DFT results

DFT (r2SCAN) run on Cu5Ga (Pmmn) finished: density = 9.04 g/cm³, energy above competing phases = -4 meV/atom, cohesive energy = 3.79 eV/atom, states at Fermi level = 0.27 per eV per atom
RPBE run on silver subfluoride (Ag2F) finished: volume = 16.6 Å³ per atom [expt.: volume 14.56 Å³/atom (diffraction)]
hybrid DFT (HSE06) run on Ba3Dy4O9 (R32) (remark: 4f levels left out) finished: calculated least direct gap = 4.72 eV
r2SCAN+rVV10 run on K2SO3 (No. 164) finished: density = 2.53 g/cm³, energy above competing phases = 89 meV/atom, cohesive energy = 4.15 eV/atom
G₀W₀@r2SCAN run on SrThAs2 (R-3m), start: r²SCAN finished: least direct gap by G0W0 from r2SCAN = 1.21 eV, excess of the least direct gap over the band gap by G0W0 from r2SCAN = 0.49 eV
DFT (PBE) run on BaPtAu2 (No. 63), wavelength: 633, thickness: 10 finished: reflectance at 633 nm = 49 %, plasmonic quality −ε1/ε2 at 633 nm = 0.00, lightness L* = 74, redness a* = 0.00, yellowness b* = 4, chroma C* = 4
DFT (PBE) run on Li2SiS3 (No. 36) finished: density = 1.92 g/cm³, energy above competing phases = -52 meV/atom, cohesive energy = 3.90 eV/atom [expt.: density 1.97 g/cm³ (equilibrium orthorhombic, calculated from lattice parameters)]
DFT (r2SCAN) run on CsSrF3 (No. 148) finished: calculated least direct gap = 6.65 eV
DFT (PBEsol) run on TaBeB (No. 187) finished: net magnetic moment = 0.00 μB per atom
r2SCAN+U run on FeMoO4 (No. 2) finished: lesser of the donor's d share of the valence edge and the acceptor's d share of the conduction edge = 64 %
r2SCAN run on BP, doped with 10^19 cm⁻³ Be, grown at 1100 °C with anion share 0.4 finished: log10 of the holes per cm³ = 18.85, supersaturation = -0.144 eV
DFT (r2SCAN) run on TiTaVAl5 (No. 123) finished: volume = 15.5 Å³ per atom
DFT (PBEsol) run on Si7C3 (No. 44), at a pressure of 16 GPa finished: calculated band gap = 0.00 eV
a learned potential, on a structure that the potential relaxed and DFT didn't run on BaPtC3 (P6/mmm) finished: volume by a learned potential, on a structure that it relaxed and DFT didn't = 15.97 Å³ per atom, formation energy by a learned potential, on a structure that it relaxed and DFT didn't = -0.314 eV per atom, energy above rivals by a learned potential, on a structure that it relaxed and DFT didn't = 24 meV per atom
PBE+D3(BJ) run on Li2O (No. 225) finished: lowest optical phonon at the zone centre (negative if imaginary) = 457.0 cm⁻¹
r2SCAN+rVV10 run on Ba4N2HI (No. 166) finished: calculated band gap = 1.29 eV